Calculated properties

r2SCAN gives ScNi4Be (P6/mmm) a density of 6.72 g/cm3, an energy relative to competing phases of 70 meV per atom, a cohesive energy of 4.76 eV atom⁻¹ and a DOS at E_F of 0.67 per eV per atom. r2SCAN+rVV10 predicts that InSiSe3 (C2/m) has a magnetic moment of 0.0 μ_B/atom. r2SCAN predicts that NbMnSb (F-43m) has a magnetic moment of 0.3 μ_B/atom. HSE06 predicts that sodium β-alumina (NaAl11O17) has a cell volume per atom of 11 Å^3/atom. Experiment gives it a volume of 10.53 Å³/atom (diffraction). r2SCAN predicts that CrAl4 (I4/m) has a maximum on-site magnetic moment of 2.77 μ_B, a magnetization of 0.00 T, a magnitude of the spin polarization at the Fermi level of 0.0 % and an energy gain of the FM state over the most stable alternative spin configuration of -116 meV per magnetic atom. r2SCAN gives CsRbSn2 (C2/c) a cell volume per atom of 47 Å^3/atom. r2SCAN predicts that NaLi2F3 (P-3m1) has a magnetic moment of 0.0 μ_B/atom. r2SCAN gives WMoS6 (Amm2) (remark: doubtful: the gap is so narrow that the bands may be crossed or inverted) a computed minimum direct energy gap of 0.439 eV. PBEsol gives CaF2 (Fm-3m) (+2% biaxial strain in the (111) plane) (remark: without LO-TO splitting) a highest-frequency Γ mode without LO–TO splitting of 315 cm^-1. Measurements on unstrained CaF2 (fluorite, Fm-3m) find a highest zone-centre phonon of 320 cm⁻¹ (Raman spectroscopy). r2SCAN+rVV10 predicts that Mn3Cr2Se6 (P-3m1) has an enthalpy of formation of -0.8 eV atom⁻¹. PBEsol predicts that MnP-type IrSi (Pnma) has a cell volume per atom of 14 Å^3/atom. In experiments on it, the volume is 13.99 Å³/atom (diffraction). r2SCAN+U gives MnPd2F6 (P42/mnm) a largest altermagnetic splitting between spin-up and spin-down bands of 0.28 eV, a mean altermagnetic band splitting of 0.038 eV and a stabilization energy of the best altermagnetic state over the best non-altermagnetic state of 6.8 meV per magnetic atom. r2SCAN gives Cu2SnS2 (P-3m1) a density of 5.68 g/cm3, an energy relative to competing phases of 126 meV per atom and a cohesive energy of 3.63 eV atom⁻¹. r2SCAN predicts that K2TeCl4 (P4/mmm) has an enthalpy of formation of -1.5 eV atom⁻¹. PBE+D4 gives LiMg2Ag3 (P-3m1) a density of electronic states g(E) within roughly 0.4 eV on either side of the Fermi level of 0.293 states/eV per atom and a ΔE_mix vs. Pm-3m MgAg and Pm-3m LiAg of 0.042 meV per atom. HSE06 predicts that Cs3PbF5 (Pm) has a computed energy gap of 5.3 eV. PBEsol predicts that HfO2: the (−111) surface of monoclinic HfO2 with 2 F and 2 H added, and 1 O removed, structure fc70f2 has an energy relative to the initial configuration of -2.87 eV. HSE06 gives ZnTeO3 (P63) a computed direct gap E_g^dir of 4.97 eV. PBEsol gives B1 LuSe(1 1 0) surface (9.8 Å thick film) a specific surface energy of 1.0 J/m2. linear response in PBEsol gives LaMg2Al (F-43m) a λ_e-ph of 0.22. GLLB-SC predicts that AlInGa2S6 (R3) ([0001]–[1-100] shear strain: +5.4%) has a computed energy gap of 2.1 eV. PET-OMAD-S (machine-learned potential) predicts that FeSi-type RuSi (P213) (remark: without LO-TO splitting) has a highest-frequency Γ mode without LO–TO splitting of 436 cm^-1. r2SCAN predicts that BaGaH5 (P21212) has a cell volume per atom of 13 Å^3/atom. SevenNet-l3i5+D3(BJ) (machine-learned potential) predicts that HfSiC2 (P3m1) has a shear modulus (VRH average) of 41.31 GPa, a polycrystalline Young's modulus (Hill) of 114.5 GPa, a c11 of 240.6 GPa, a c12 of 110.1 GPa, a c13 of 146.3 GPa and a c33 of 218.3 GPa.